According to DFT-PBEsol, MoRuSi (F-43m) (remark: without LO-TO splitting) has a highest optical phonon frequency at Γ of 315 cm^-1.

In experiments on unstrained InP (zinc blende (B3), F-43m), the highest zone-centre phonon is 306.9 cm⁻¹ (confocal micro-Raman). According to GFN1-xTB (tight binding), zinc-blende InP (F-43m, no. 216) (-0.75% uniaxial strain along [110]) (remark: without LO-TO splitting) has a highest optical phonon frequency at Γ of 335 cm^-1.

As measured, Bi2Se3 (R-3m) has a highest zone-centre phonon of 172.5 cm⁻¹ (Raman). At the r²SCAN+rVV10 level, Bi2Se3 (C2/m, no. 12) (remark: without LO-TO splitting) shows a highest optical phonon frequency at Γ of 191 cm^-1.

According to DFT (r2SCAN), HfZrTi2N4 (I-4m2, no. 119) (remark: without LO-TO splitting) has a highest optical phonon frequency at Γ of 568 cm^-1.

At the r²SCAN+D4 level, Lu2(CN2)Cl4 (C2/m, no. 12) (remark: without LO-TO splitting) shows a highest optical phonon frequency at Γ of 2079 cm^-1.

According to PET-OMAD-S (machine-learned potential), L12 PtCu3 (at 1.5 GPa) (remark: without LO-TO splitting) has a highest optical phonon frequency at Γ of 239 cm^-1.

At the DFT-PBEsol level, TiSiC2 (P-4m2, no. 115) (on the lattice of GeSiC2) (remark: without LO-TO splitting) shows a highest optical phonon frequency at Γ of 793 cm^-1.

At the DFT (LDA) level, CoNiSn2 (P4/mmm) (remark: without LO-TO splitting) shows a highest optical phonon frequency at Γ of 194 cm^-1.

According to DFT-PBEsol, ordered Mg0.5Zn0.5O (P3m1, no. 156) (+3% uniaxial strain along [0001]) (remark: without LO-TO splitting) has a highest optical phonon frequency at Γ of 526 cm^-1.

At the DFT-PBEsol level, Ir3Ag (P4/mmm) (remark: without LO-TO splitting) shows a highest optical phonon frequency at Γ of 213 cm^-1.

Measurements on CsCl (Pm-3m) find a highest zone-centre phonon of 101 cm⁻¹ (film, far-infrared transmission). According to PET-OMAD-S (machine-learned potential), rock-salt CsCl (Fm-3m, no. 225) (remark: without LO-TO splitting) has a highest optical phonon frequency at Γ of 96 cm^-1.

According to PET-OMAD-S (machine-learned potential), Al3PAs2 (I-4m2, no. 119) (remark: without LO-TO splitting) has a highest optical phonon frequency at Γ of 419 cm^-1.